| crystal | symmetry | case | method | remark | result | measured |
|---|---|---|---|---|---|---|
| Al2AsP | R-3m, no. 166 | - | DFT-PBE | - | elastic constant C13 59.62 GPa; elastic constant C33 151.0 GPa; elastic constant C44 56.20 GPa; Poisson's ratio (Hill average) 0.265; longitudinal speed of sound in a polycrystal 6.461 km/s; transverse speed of sound in a polycrystal 3.656 km/s | - |
| D022 tantalum trialuminide | - | - | DFT-PBEsol | - | elastic constant C13 58.86 GPa; elastic constant C33 290.6 GPa; elastic constant C44 109.9 GPa; Drude plasma energy (mean over directions) 1.979 eV; Drude plasma energy (in the basal plane) 1.931 eV; Drude plasma energy (along c) 2.072 eV | - |
| TaNbC2 | P4/mmm | - | DFT-PBEsol | - | elastic constant C13 151.1 GPa; elastic constant C33 704.5 GPa; elastic constant C44 170.7 GPa; Poisson's ratio (Hill average) 0.241; longitudinal speed of sound in a polycrystal 7.375 km/s; transverse speed of sound in a polycrystal 4.310 km/s | - |
| HfTaC2 | P4/mmm, no. 123 | - | DFT-PBEsol | - | elastic constant C13 113.9 GPa; elastic constant C33 692.3 GPa; elastic constant C44 192.2 GPa; Poisson's ratio (Hill average) 0.203; longitudinal speed of sound in a polycrystal 6.574 km/s; transverse speed of sound in a polycrystal 4.013 km/s | - |
| TiHfCN | P3m1, no. 156 | - | DFT-PBEsol | - | elastic constant C13 117.8 GPa; elastic constant C33 554.0 GPa; elastic constant C44 116.4 GPa; Drude plasma energy (mean over directions) 4.388 eV; Drude plasma energy (in the basal plane) 3.653 eV; Drude plasma energy (along c) 5.576 eV | - |
| lithium zirconium nitride | P-3m1, no. 164 | - | DFT-PBEsol | - | elastic constant C13 58.48 GPa; elastic constant C33 204.8 GPa; elastic constant C44 108.4 GPa; Poisson's ratio (Hill average) 0.168; longitudinal speed of sound in a polycrystal 8.217 km/s; transverse speed of sound in a polycrystal 5.192 km/s | - |
| PbHCl | P4/nmm, no. 129 | - | DFT-PBEsol | - | elastic constant C13 36.14 GPa; elastic constant C33 51.54 GPa; elastic constant C44 24.36 GPa; Poisson's ratio (Hill average) 0.298; longitudinal speed of sound in a polycrystal 3.258 km/s; transverse speed of sound in a polycrystal 1.746 km/s | - |
| GaScN2 | P3m1, no. 156 | -1% biaxial strain parallel to (0001) | DFT-PBEsol | - | elastic constant C13 122.3 GPa; elastic constant C33 218.5 GPa; elastic constant C44 47.81 GPa; energy relative to the unstrained cell 2.102 meV/atom; mean in-plane stress, positive in tension -2.425 GPa; Poisson's ratio (Hill average) 0.343 | - |
| hexagonal tantalum diboride | - | - | DFT-PBE | - | elastic constant C13 198.8 GPa; elastic constant C33 458.7 GPa; elastic constant C44 218.0 GPa; Poisson's ratio (Hill average) 0.226; longitudinal speed of sound in a polycrystal 6.851 km/s; transverse speed of sound in a polycrystal 4.077 km/s | - |
| hexagonal zinc sulfide | - | - | DFT-PBEsol | - | elastic constant C13 46.96 GPa; elastic constant C33 150.7 GPa; elastic constant C44 28.33 GPa; Poisson's ratio (Hill average) 0.313; longitudinal speed of sound in a polycrystal 5.431 km/s; transverse speed of sound in a polycrystal 2.834 km/s | C13 = 50.9 GPa, C33 = 140 GPa (single crystal, ultrasonic), C44 = 29 GPa (single crystal, ultrasonic), Poisson's ratio = 0.31 (single crystal); ZnS (F-43m): transverse speed of sound = 2.776 km/s (295 K, Voigt-Reuss-Hill average of measured elastic constants); ZnS (sphalerite, F-43m): longitudinal speed of sound = 5.38 km/s (isotropic polycrystalline average) |
| AlRhRuTa | P4mm, no. 99 | - | DFT-PBEsol | - | elastic constant C13 198.4 GPa; elastic constant C33 309.3 GPa; elastic constant C44 112.4 GPa; Drude plasma energy (mean over directions) 5.018 eV; Drude plasma energy (in the basal plane) 4.898 eV; Drude plasma energy (along c) 5.250 eV | - |
| NbTaSi | P3m1, no. 156 | - | DFT-r2SCAN | - | elastic constant C13 140.8 GPa; elastic constant C33 279.2 GPa; elastic constant C44 77.42 GPa; Drude plasma energy (mean over directions) 4.702 eV; Drude plasma energy (in the basal plane) 4.992 eV; Drude plasma energy (along c) 4.062 eV | - |
| NiAgRu2 | P4/mmm | - | DFT-PBEsol | - | elastic constant C13 195.4 GPa; elastic constant C33 285.8 GPa; elastic constant C44 131.1 GPa; Drude plasma energy (mean over directions) 6.417 eV; Drude plasma energy (in the basal plane) 7.058 eV; Drude plasma energy (along c) 4.892 eV | - |
| Al2HgTe4 | I-4, no. 82 | - | DFT-PBEsol | - | elastic constant C13 25.02 GPa; elastic constant C33 45.72 GPa; elastic constant C44 25.13 GPa; Poisson's ratio (Hill average) 0.260; longitudinal speed of sound in a polycrystal 3.058 km/s; transverse speed of sound in a polycrystal 1.742 km/s | - |
| L10 ZnPt | P4/mmm, no. 123 | - | DFT-PBEsol | - | elastic constant C13 173.9 GPa; elastic constant C33 241.8 GPa; elastic constant C44 90.44 GPa; Drude plasma energy (mean over directions) 7.520 eV; Drude plasma energy (in the basal plane) 6.754 eV; Drude plasma energy (along c) 8.854 eV | - |
| hcp Cd | P63/mmc | - | DFT-PBEsol | doubtful: the k-mesh, or the interpolation on it, may be too coarse | elastic constant C13 54.90 GPa; elastic constant C33 57.28 GPa; elastic constant C44 9.81 GPa; Drude plasma energy (mean over directions) 8.169 eV; Drude plasma energy (in the basal plane) 7.619 eV; Drude plasma energy (along c) 9.170 eV | C13 = 40.6 GPa (hcp, single crystal), C33 = 50.85 GPa (hcp, single crystal, 300 K, adiabatic), C44 = 18.5 GPa (hexagonal, single crystal, 293 K, isothermal) |
| VMoC | P3m1, no. 156 | - | DFT-PBEsol | - | elastic constant C13 150.4 GPa; elastic constant C33 478.3 GPa; elastic constant C44 123.8 GPa; Drude plasma energy (mean over directions) 5.152 eV; Drude plasma energy (in the basal plane) 4.881 eV; Drude plasma energy (along c) 5.654 eV | - |
| AlB2-type NbB2 | P6/mmm | - | DFT-r2SCAN | - | elastic constant C13 194.0 GPa; elastic constant C33 439.1 GPa; elastic constant C44 229.0 GPa; Drude plasma energy (mean over directions) 8.646 eV; Drude plasma energy (in the basal plane) 8.517 eV; Drude plasma energy (along c) 8.899 eV | - |
| CuGa2 | P-3m1, no. 164 | - | DFT-PBEsol | - | elastic constant C13 68.78 GPa; elastic constant C33 208.2 GPa; elastic constant C44 50.11 GPa; Poisson's ratio (Hill average) 0.339; longitudinal speed of sound in a polycrystal 4.246 km/s; transverse speed of sound in a polycrystal 2.096 km/s | - |
| Mo2Nb | I4/mmm, no. 139 | - | DFT-r2SCAN | - | elastic constant C13 146.6 GPa; elastic constant C33 413.9 GPa; elastic constant C44 83.02 GPa; Drude plasma energy (mean over directions) 7.247 eV; Drude plasma energy (in the basal plane) 7.498 eV; Drude plasma energy (along c) 6.719 eV | - |
| omega-phase hafnium | - | - | DFT-r2SCAN | - | elastic constant C13 45.57 GPa; elastic constant C33 259.2 GPa; elastic constant C44 58.92 GPa; Drude plasma energy (mean over directions) 3.491 eV; Drude plasma energy (in the basal plane) 3.556 eV; resistivity times mean free path, ρλ (mean over directions) 17.46 10⁻¹⁶ Ω m² | - |
| GeSiC2 | R3m, no. 160 | +0.8% biaxial strain parallel to (0001) | DFT-PBEsol | - | elastic constant C13 38.02 GPa; elastic constant C33 451.4 GPa; elastic constant C44 109.3 GPa; energy relative to the unstrained cell 2.135 meV/atom; mean in-plane stress, positive in tension 3.809 GPa; Poisson's ratio (Hill average) 0.168 | - |